Task: estimate the r2SCAN result for Pt3CrO8 (P63mc) (at 300 K).
Answer: a-axis phonon thermal conductivity κ_ph 45 W/(m K), lattice thermal conductivity κ_l in the b direction 45 W/(m K) and κ_lat (c axis) 23 W/(m K)

Task: estimate the r2SCAN result for BaRhIn4 intermetallic (Pmma).
Answer: average Bader charge of Ba 1.19 e, average Bader charge of Rh -1.03 e and average Bader charge of In -0.04 e

Task: estimate the r2SCAN+rVV10 result for P-4m2 InGaAs2(100) [zincblende (110)] on Fd-3m Ge(110).
Answer: ideal work of adhesion 2.03 J/m², smallest atom-to-atom distance between the two slabs 2.44 Å and interface dipole energy -0.07 eV

Task: estimate the r2SCAN result for Y2Cu2SnSi (yttrium copper tin silicide) (P-6m2).
Answer: shortest Cu–Si distance 2.48 Å, shortest Cu–Sn distance 2.48 Å and shortest Y–Cu distance 3.07 Å

Q: What does r2SCAN give for 1:2 ordered perovskite barium zinc tantalate?
A: The specific heat at constant volume at 298 K is 0.312 J/g·K.

Q: What does r2SCAN+rVV10 with HSE06 band edges give for orthorhombic Cs2Se3 (010) on top of cubic magnesium sulfide (100), coincidence cell 2?
A: The valence band step from MgS to Cs2Se3 is 0.819 eV and the conduction band step from MgS to Cs2Se3 is -1.38 eV.

Task: estimate the HSE06 result for AlSiSb (P3m1).
Answer: m_e* 0.14 m_0

Task: estimate the r2SCAN+rVV10 shifted to the HSE06 gap result for SrCa2P2 (strontium calcium phosphide) (P-3m1).
Answer: refractive index perpendicular to the c axis at 589 nm 2.72 and RI at 589 nm (along c) 2.77

Q: What does r2SCAN give for Ta2CrMn3 intermetallic (R-3m)?
A: The D(E_F) with spin-orbit interaction is 0.72 per eV per atom and the cohesive energy including spin-orbit coupling is 4.76 eV atom⁻¹.

Q: What does r2SCAN+rVV10 shifted to the HSE06 gap give for C18H10CrO5 (P-1)?
A: The lowest photon energy with direct absorption coefficient α_dir ≥ 1 μm⁻¹ is 2.89 eV, the calculated onset–gap separation (E_onset − E_gap) is 0.03 eV, the lowest photon energy with direct absorption coefficient α_dir ≥ 10 μm⁻¹ is 2.94 eV, the direct contribution to the absorption coefficient at 589 nm is 0.00 per μm and the ideal PCE at 0.5 μm absorber thickness (direct transitions only) is 5.5 %.

Task: estimate the r2SCAN result for SrCaPd2Ga2 intermetallic (P-3m1).
Answer: interband contribution to ε_2 at 3 eV 5.1 and interband contribution to ε_2 at 5 eV 3.3

Q: What does PBEsol give for L12 TiPt3 (uniaxial strain ε = -3% along [110])?
A: The volume per atom is 14.6 A^3/atom.
When unstrained TiPt3 (Pm-3m) is measured, the volume is 14.80 Å³/atom (diffraction).

Q: What does r2SCAN+rVV10 give for Sc6GaTe5 (C2/m)?
A: The optical reflectivity R at 450 nm is 29 %, the optical reflectivity R at 550 nm is 31 %, the optical reflectivity R at 633 nm is 37 % and the optical reflectivity R at 650 nm is 37 %.

Q: What does r2SCAN+U+rVV10 give for Cs2LiNiBr6 (P-3m1)?
A: The average Bader volume of Cs is 36.4 Å³, the average Bader volume of Li is 3.6 Å³, the average Bader volume of Ni is 10.7 Å³ and the average Bader volume of Br is 34.9 Å³.

Q: What does r2SCAN+rVV10 give for glassy tin indium gallium oxide (Sn0.59In0.27Ga0.14O1.795) (remark: a learned potential made the glass; this method failed its lab check; its conductivities tend to be low)?
A: The k_AF (T = 100 K) is 0.438 W/(m K), the k_AF (T = 150 K) is 0.584 W/(m K), the k_AF (T = 200 K) is 0.686 W/(m K), the k_AF (T = 250 K) is 0.758 W/(m K), the k_AF (T = 400 K) is 0.871 W/(m K) and the k_AF (T = 500 K) is 0.905 W/(m K).

Q: What does r2SCAN+U give for GdMn3V4O12 (gadolinium manganese vanadium oxide) (Im-3)?
A: The crystallographic density D_x is 5.78 g/cm³ and the energy relative to competing phases is 40 meV atom⁻¹.